Q: What does r²SCAN give for ordered Hf0.5Ti0.5Pt3 [P4/mmm, #123]?
A: The density of states at the Fermi energy is 0.14 per eV per atom.

Task: estimate the r²SCAN result for Cr2AlB2 MAB phase.
Answer: bulk modulus 206 GPa

Task: estimate the r2SCAN+rVV10 with HSE06 band edges result for F_Se in 1T-zirconium diselenide (remark: further charges may be stable).
Answer: E(+1/0) - E_VBM 0.96 eV and E_CBM - E(+1/0) 0.01 eV

Experimentally, unstrained NiTiO3 (ilmenite, R-3) has an ordered moment of 2.25 μB (for Ni).
Task: estimate the PBEsol result for nickel titanate [R32, #155] (under biaxial strain of -3% in the (0001) plane) (remark: not the ground state).
Answer: largest atomic spin magnetic moment 1.475 μ_B, E_strain 17.86 meV atom⁻¹ and average in-plane stress (tensile positive) -9.641 GPa

Task: estimate the r²SCAN result for AgCuAl2O4 [P-6m2, #187].
Answer: static dielectric constant 10

Task: estimate the r²SCAN result for Zr5O3 [I4/mmm, #139].
Answer: heat of formation -1.9 eV/atom

Task: estimate the HSE06 result for Al2SnBr8 [C2/m, #12].
Answer: calculated E_gap 3.9 eV

Q: What does r2SCAN+U give for NiTeO4 [Pnc2, #30]?
A: The largest atomic magnetic moment is 1.70 μ_B, the Js is 0.00 T and the energetic preference for ferromagnetism over the lowest-lying alternative ordering is -13 meV per magnetic atom.

Q: What does r²SCAN give for KCrH4 [P-1]?
A: The effective electron mass at 10° to the a direction is 2.1 m_0, the me* (10° from [01−1]) is 5.3 m_0 and the me* (20° from [011]) is 14 m_0.

Task: estimate the r²SCAN result for Fe–Co–Al–B metallic glass (59 at.% Fe, 23 at.% Co, 6 at.% Al and 12 at.% B) (remark: a learned potential made the glass; this method failed its lab check).
Answer: κ_lat at T = 300 K 0.95 W/m-K

Q: What does r2SCAN+rVV10 give for La4SnSbSe2 [P2/m, #10] (remark: metallic, and in good metals electrons carry most of the heat)?
A: The K/μ is 1.77, the longitudinal elastic wave velocity (vl) is 4.14 km/s, the transverse acoustic velocity is 2.35 km/s, the average sound velocity is 2.61 km/s, the ΘD is 246 K and the minimum lattice thermal conductivity κ_min is 0.49 W/m-K.

Task: estimate the r2SCAN+rVV10 with HSE06 band edges result for KMgF3(100) on top of Ho2O2Se(0001) (remark: 4f levels left out).
Answer: valence band offset ΔEv (positive if lower in Ho2O2Se) -4.94 eV and conduction band offset ΔEc (positive if lower in Ho2O2Se) 1.89 eV

Q: What does PBEsol give for KCdClBr2 [P2_1/m, #11] (remark: without LO-TO splitting)?
A: The highest Γ-point phonon frequency is 249 cm-1.

Q: What does HSE06 give for Ni2Au [Fd-3m, #227]?
A: The density of states within about 0.2 eV of the Fermi energy is 0.660 states/eV per atom.

Task: estimate the r²SCAN result for YNi2Ga5 [Immm].
Answer: small-sphere absorption in water over the 400–700 nm range 13 μm²/μm³ and small-sphere absorption in water over the 700–1350 nm range 5.4 μm²/μm³

Task: estimate the PBEsol result for LiRhS2 [P-3m1, #164].
Answer: calculated Eg^dir 1.000 eV

Task: estimate the r²SCAN result for La2Zn4AlGe3 [P-4m2].
Answer: imaginary part of the interband dielectric function at 0.5 eV 53, imaginary part of the interband dielectric function at 0.75 eV 49, imaginary part of the interband dielectric function at 1 eV 37, imaginary part of the interband dielectric function at 1.25 eV 31, imaginary part of the interband dielectric function at 1.5 eV 27 and imaginary part of the interband dielectric function at 2 eV 24

Q: What does r2SCAN+D3(BJ) give for Zr3S2SeTe3 [Cm] (at 6 GPa)?
A: The lowest zone-centre optic mode frequency (negative when imaginary) is 43.60 cm-1.

Task: estimate the r2SCAN+rVV10 result for the TbZn(110)/Bi2Se3(0001) interface.
Answer: minimum distance across the interface d_min 2.54 Å and interfacial dipole energy -1.05 eV

Q: What does r2SCAN+rVV10 give for Co2TeSe3 [C2/m]?
A: The atomic volume is 19 A^3/atom.

Task: estimate the r²SCAN result for LiAcSiO4 [Pnma, #62].
Answer: principal component of the electric field gradient at the lithium site -0.22 ×10²¹ V/m², EFG asymmetry (Li) 0.59, modulus of the lithium nuclear quadrupole coupling e²Qq/h 0.208 MHz, highest Li NQR frequency 0.110 MHz, principal component of the electric field gradient at the actinium site 25.3 ×10²¹ V/m² and EFG asymmetry (Ac) 0.20

In the lab, FeAu3 (alloy, Fm-3m) shows a saturation moment per atom of 0.725 μB.
Q: What does r²SCAN give for FeAu3 [Pmmn, #59]?
A: The net spin moment is 0.9 μB per atom.

Q: What does r2SCAN+U give for LaMgFe2O6 [P1, #1]?
A: The La 5d orbital occupancy per atom is 1.2, the centroid of the occupied La 5d PDOS (E_VBM = 0) is -3.31 eV, the La 4f orbital occupancy per atom is 0.2, the centroid of the occupied La 4f PDOS (E_VBM = 0) is -2.32 eV, the Fe 3d orbital occupancy per atom is 5.6 and the centroid of the occupied Fe 3d PDOS (E_VBM = 0) is -5.84 eV.

Task: estimate the r²SCAN result for YAu4Zn3 [R-3m, #166].
Answer: heat of formation -0.5 eV/atom

Q: What does r2SCAN+rVV10 give for Rb2KInCl4 [P2/m, #10]?
A: The m* of holes at 3° from the c-axis is 3.5 m_0, the hole mass along the b-axis is 3.8 m_0 and the hole effective mass at 3° from the normal to the bc plane is 7.4 m_0.

Q: What does evGW@r2SCAN give for CsZn2BO3Cl2 [R32, #155] (under biaxial strain of -1% in the (0001) plane)?
A: The calculated Eg^dir is 8.097 eV.

Q: What does LDA give for a neutral H vacancy (site 1 of 3) in Be2H3BO5 [P1] (33-atom cell)?
A: The total magnetic moment per cell is 1 μ_B and the largest atomic spin magnetic moment is 0.439 μ_B.

Task: estimate the r²SCAN result for Ba2ZnMoN4 [Pmmn, #59] (remark: elastically unstable).
Answer: volumetric mass density 5.88 g/cc

Q: What does r²SCAN give for NaLiS [P4/nmm, #129]?
A: The constant-volume specific heat (Cv, 298 K) is 1.06 kJ/(kg K).

Task: estimate the r²SCAN result for Y6S5 [C2/m, #12].
Answer: superconducting gap parameter Δ 0.035 meV, London penetration length 82 nm, SC coherence length (ξ) 1700 nm, renormalized Sommerfeld coefficient γ0(1 + λep) 15 mJ/(K² mol of formula units), N_↑(EF) + N_↓(EF) 0.42 per eV per atom and unscreened plasma frequency 2.8 eV

Q: What does r²SCAN give for CsCl-type IrAl?
A: The transition temperature Tc calculated with μ* set to 0.10 is 0.00 K and the transition temperature Tc calculated with μ* set to 0.16 is 0.00 K.

Q: What does HSE06 give for substitutional C on Ge or Si sites at the Si0.5Ge0.5/Si(001) interface (2D concentration of 1.69×10¹⁴ atoms per cm²) (remark: the alloy is an ordered stand-in)?
A: The energy of segregation from the silicon interior to the interface is -0.04 eV, the interfacial segregation energy relative to bulk Si0.5Ge0.5 is -0.20 eV, the dopant energy difference (Si0.5Ge0.5 interior minus Si interior) is 0.15 eV and the change in ΔEv and ΔEc (Si0.5Ge0.5 − Si) is 0.00 eV.